Simulation summary

We ran PET-OMAD-S (machine-learned potential) on LaInGe [P6_3/mmc] and found that its Voigt–Reuss–Hill shear modulus is 26.66 GPa, its polycrystalline Young's modulus (Hill) is 69.47 GPa, its Poisson's ratio (Voigt–Reuss–Hill average) is 0.303, its longitudinal wave speed cL in a polycrystal is 3.678 km s⁻¹, its speed of sound (shear waves, polycrystal) is 1.955 km s⁻¹ and its Debye temperature from elastic wave velocities is 219.8 K. We ran DFT-LDA on TiNi2Sn [Fm-3m] and found that its single-crystal elastic constant C44 is 82.81 GPa and its Poisson's ratio (Voigt–Reuss–Hill average) is 0.396. When Cr3Mn2ZnSi9 [C2] is calculated with r2SCAN meta-GGA, the atomic volume is 12 Å^3/atom. We ran GGA-PBEsol on MnSn2F6 [P21/c] and found that its volumetric mass density is 4.16 g/cm^3. When Ta2Sb [P4/nmm] is calculated with r2SCAN meta-GGA, the atomic volume is 22 Å^3/atom. We ran DFT-LDA on InB2N3 [P3m1] and found that its lowest zone-center optical phonon frequency (negative if imaginary) is 146.3 cm-1. When B2 ScPt is calculated with revPBE, the atomic volume is 18 Å^3/atom. When it is measured, the volume is 17.45 Å³/atom (diffraction). When calcium magnesium nitride [P-3m1] is calculated with DD-r²SCANH, the calculated band gap is 4.0 eV. In the lab, it shows a band gap of 3.2 eV (trigonal P-3m1, powder, 300 K, diffuse reflectance). We ran r2SCAN meta-GGA on β-niobium oxynitride and found that its volumetric mass density is 6.35 g/cm^3, its decomposition energy (negative if stable) is -68 meV/atom and its cohesive energy per atom is 6.68 eV per atom. When VMn [Pm-3m] (no spin) is calculated with r2SCAN meta-GGA, the G-modulus is 138 GPa and the Young's modulus E is 353 GPa. We ran DFT-LDA on an ultrathin sheet of In2SeS [Pm] (2 layers thick) and found that its surface EA is 5.0 eV. When w-boron nitride [P6_3mc] is calculated with DFT-LDA, the static dielectric constant ε0 is 7. Experimentally, BN (phase not stated) has a static permittivity of 4.2 (ceramic, 298 K). We ran r2SCAN meta-GGA on Cu3NiS8 [R-3] and found that its volumetric mass density is 4.41 g/cm^3, its decomposition energy (negative if stable) is 10 meV/atom, its cohesive energy per atom is 3.57 eV per atom and its N(EF) is 0.39 per eV per atom. When tetragonal barium titanate [P4mm] (4 GPa) is calculated with PET-OMAD-S (machine-learned potential), the lowest zone-center optical phonon frequency (negative if imaginary) is -93.20 cm-1. We ran phonons alone in PBEsol, at 300 K on WC-type niobium nitride [P-6m2] and found that its electron mean free path at room temperature is 21.0 nm. When RbCaI3 [Pnma] is calculated with HSE06 hybrid DFT, the calculated Eg (direct) is 4.64 eV. When BaAlGeH [P3m1] is calculated with GGA-PBEsol, the single-crystal elastic constant C33 is 63.12 GPa, the single-crystal elastic constant C44 is 43.48 GPa, the Poisson's ratio (Voigt–Reuss–Hill average) is 0.190, the longitudinal wave speed cL in a polycrystal is 4.676 km s⁻¹, the speed of sound (shear waves, polycrystal) is 2.894 km s⁻¹ and the Debye temperature from elastic wave velocities is 346.1 K. When K2TeSe2 [Cmc2_1] is calculated with r²SCAN+rVV10, the lowest optical phonon frequency at Γ is 57 cm-1 and the maximum zone-center phonon frequency with LO-TO splitting is 217 cm-1. When ScNiGa5 [P4/mmm] is calculated with r2SCAN meta-GGA, the bandwidth of hyperbolic dispersion is 0.00 eV, the chroma C* is 1, the CIE L* is 82, the CIELAB a* is -1, the b* is 0.00 and the lowest plasma energy Ep over electric-field directions is 4.02 eV. We ran GGA-PBEsol on the (11-20) surface of SrCuSb [P63/mmc] (4.5 Å film) and found that its calculated band gap is 1.1 eV. When NaIn2AlTe4 [I222] is calculated with HSE06 hybrid DFT, the calculated band gap is 1.8 eV. We ran anisotropic Eliashberg theory in PBEsol on CaC2-type yttrium dicarbide and found that its anisotropic Eliashberg Tc is 2.7 K. In the lab, it shows a superconducting temperature of 3.9 K. When NiCuAl2 [P4/mmm] is calculated with GGA-PBEsol, the lowest zone-center optical phonon frequency (negative if imaginary) is 152.5 cm-1, the basal-plane ρe-ph at room temperature is 5.857 μΩ·cm, the phonon-limited resistivity along the c axis at room temperature is 6.422 μΩ·cm, the λe-ph is 0.236 and the 300 K electron mean free path is 21.75 nm. We ran DFT-LDA on alpha-Sn [Fd-3m] and found that its atomic volume is 34 Å^3/atom. When it is measured, the volume is 34.19 Å³/atom (diffraction).